Computed values

Q: What does r2SCAN give for Pd6Te (R-3m, #166)?
A: The net magnetization is 0.00 Bohr magnetons per atom.

Task: estimate the r2SCAN result for La2Pd3AgSb4 (P-4m2).
Answer: Vzz(La) 2.23 ×10²¹ V/m², asymmetry parameter of the electric field gradient at La 0.61, La quadrupolar coupling magnitude 11.1 MHz, position of the highest-frequency peak in the lanthanum NQR spectrum 2.28 MHz, Vzz(Ag) -1.30 ×10²¹ V/m² and asymmetry parameter of the electric field gradient at Ag 0.00

Q: What does r2SCAN give for La2Au5Al5 (Pmmm)?
A: The electronic DOS at the Fermi energy is 0.32 per eV per atom.

Task: estimate the r2SCAN result for Fe2Co4AlSi (R-3m, #166).
Answer: magnetic moment at the Fe site 3.01 μB and magnetic moment at the Al site -0.07 μB

Experimentally, SmScO3 (Pnma) has a static permittivity of 24 (capacitance at room temperature).
Task: estimate the HSE06+D3 result for orthorhombic perovskite samarium scandium oxide.
Answer: static dielectric constant ε0 21.4

Q: What does r2SCAN give for Ti8Sb (I4/mmm, #139)?
A: The electronic DOS at the Fermi energy is 1.11 per eV per atom.

Q: What does r2SCAN give for La2CoNiO6 (R-3, #148)?
A: The lowest q = 0 optical phonon frequency ν_opt (minus sign if imaginary) is 80.20 cm-1.

Q: What does r2SCAN+rVV10 give for a GaP(110)/BaSiO3(001) junction?
A: The interfacial work of separation is 0.82 J/m^2, the shortest film–substrate distance is 2.02 Å and the interface dipole barrier is 2.67 eV.

Task: estimate the r2SCAN result for YVB4 (Pbam, #55).
Answer: Vzz(Y) -3.35 ×10²¹ V/m², asymmetry parameter of the electric field gradient at Y 0.82, Vzz(V) 5.54 ×10²¹ V/m², asymmetry parameter of the electric field gradient at V 0.89, V quadrupolar coupling magnitude 6.96 MHz and position of the highest-frequency peak in the vanadium NQR spectrum 1.36 MHz

Q: What does r2SCAN+U give for Mg2MnO4 (Cmmm, #65) (600 K)?
A: The frequency below which phonons contribute 50% of κL in 100 nm grains is 188 cm-1 and the frequency below which phonons contribute 90% of κL in 100 nm grains is 429 cm-1.

Q: What does r2SCAN give for CdGaTaO5 (C2/c, #15)?
A: The me* is 0.43 m₀.

Task: estimate the r2SCAN+rVV10 shifted to the HSE06 gap result for K3Bi2NpS6 (C2/m, #12).
Answer: calculated absorption onset energy minus bandgap 0.52 eV, direct-transition absorption onset at α = 10 × 10⁴ cm⁻¹ 3.73 eV, linear absorption coefficient (direct transitions, 589 nm) 0.00 per μm and ideal PCE at 0.5 μm absorber thickness (direct transitions only) 9.5 %

Task: estimate the r2SCAN result for SrRuOsO6 (P312, #149) (600 K).
Answer: frequency at which the normalised accumulated lattice thermal conductivity reaches 50% 63 cm-1 and frequency at which the normalised accumulated lattice thermal conductivity reaches 90% 158 cm-1

Task: estimate the r2SCAN + SOC result for free holes in C4H5LiO2 (C2/c, #15).
Answer: maximum power factor per unit relaxation time (PF/τ) at 300 K 6.3 ×10¹⁰ W/(m K² s)

Task: estimate the r2SCAN result for a (100) slab of Mn2Fe3Ge (I4_1/amd, #141).
Answer: WF 4.31 eV

Q: What does r2SCAN give for MgFe2 (P6_3/mmc, #194)?
A: The σ_abs/V for a small spherical nanoparticle in water at λ = 400–700 nm is 19 μm²/μm³ and the σ_abs/V for a small spherical nanoparticle in water at λ = 700–1350 nm is 5.6 μm²/μm³.

Q: What does r2SCAN+rVV10 give for BiSn5Se6 (C2/m)?
A: The ρ × λ (worst axis) is 48.3 ×10⁻¹⁶ Ω m².

Task: estimate the r2SCAN result for SrLaAu2 (P4/mmm, #123).
Answer: average atomic basin volume of strontium from Bader analysis 18.7 Å^3, average atomic basin volume of lanthanum from Bader analysis 23.3 Å^3 and average atomic basin volume of gold from Bader analysis 32.9 Å^3

Q: What does r2SCAN with HSE06 band edges give for Y vacancy in YPS (Pnma) (site 4c at 0.01 0.25 0.15, in the growth that favours it most) (remark: further charges may be stable)?
A: The E_f(q = -1, EF = E_VBM) is 3.34 eV and the E_f(q = -3, EF = E_VBM) is 4.93 eV.

Task: estimate the r2SCAN result for BaRh5Sb3 (Cmcm, #63).
Answer: ε2^inter(3 eV) 9.2 and ε2^inter(5 eV) 6.0

Q: What does HSE06 give for VSe2Br2 (P-1, #2)?
A: The calculated band gap is 2.10 eV.

Q: What does HSE06 give for Nb4Cr3 (P6/mmm, #191)?
A: The average volume per atom is 15.2 Å³ per atom.

Q: What does r2SCAN with HSE06 band edges give for Sn on Sb's site in BaSbO2Cl (Cmcm) (in the growth that favours it most)?
A: The E_f(q = +1, EF = E_VBM) is 0.40 eV, the E_f(q = 0, EF = E_VBM) is 1.18 eV and the E_f(q = -1, EF = E_VBM) is 2.62 eV.

Task: estimate the r2SCAN result for La3Ag2In7 (R-3m).
Answer: width of the hyperbolic region 0.00 eV and ⟨ε2^inter⟩ (800–2500 nm) 40

Q: What does r2SCAN give for Na2MgHf2S6 (C2/m, #12)?
A: The 5d-projected electron count per Hf site in the occupied bands is 2.6, the 3p-projected electron count per S site in the occupied bands is 4.9 and the centre of gravity of the occupied S 3p states with respect to the top of the valence band is -2.08 eV.

Q: What does HSE06 give for Ir5RhSi4 (C2/m, #12) (+3.6% biaxial strain parallel to (001))?
A: The lowest q = 0 optical phonon frequency ν_opt (minus sign if imaginary) is 60.61 cm-1.

Task: estimate the r2SCAN+U result for V2W3O14 (P2_1/m, #11).
Answer: average volume per atom 13.1 Å³ per atom

Q: What does r2SCAN+rVV10 give for Bi2MnSe4 (C2/m)?
A: The constant-volume specific heat capacity at 298 K is 0.215 J g⁻¹ K⁻¹.

Task: estimate the HSE06 result for the complex formed by tantalum at the hafnium position and magnesium at the hafnium position in ferroelectric orthorhombic hafnium(IV) oxide.
Answer: net magnetic moment of the defect with charge -1 0 μB and net magnetic moment of the defect with charge -2 1 μB

Q: What does linear response in r2SCAN give for Ho7S8 (Fm-3m, #225)?
A: The electron-phonon coupling parameter λel-ph is 0.41.

Task: estimate the r2SCAN result for CaPt4Sn2 (P4_2/mnm, #136).
Answer: average atomic basin volume of calcium from Bader analysis 14.0 Å^3, average atomic basin volume of platinum from Bader analysis 21.5 Å^3 and average atomic basin volume of tin from Bader analysis 18.1 Å^3

Q: What does r2SCAN + SOC give for MnFe3 (I4/mmm, #139)?
A: The spin-only saturation magnetization μ₀M_s is 1.83 T.